- KNiAuF6 in I-4m2: HSE06 largest atomic moment 1.69 μB, magnetisation 0.00 T, lead of parallel spins over the best other order -5 meV per magnetic atom
- GdZnSi (gadolinium zinc silicide) in P6̄m2, No. 187: r2SCAN volume that each H atom adds 1.0 Å³
- MnCoGa₂ intermetallic in I4/mmm, No. 139: PBE net moment 0.0 μB/atom; vs measured: MnCoGa2 (Fm-3m): saturation moment per atom 0.335 μB (5 K, magnetometry)
- CoIrBeB2 in P4/nmm: r2SCAN energy of formation -0.3 eV/atom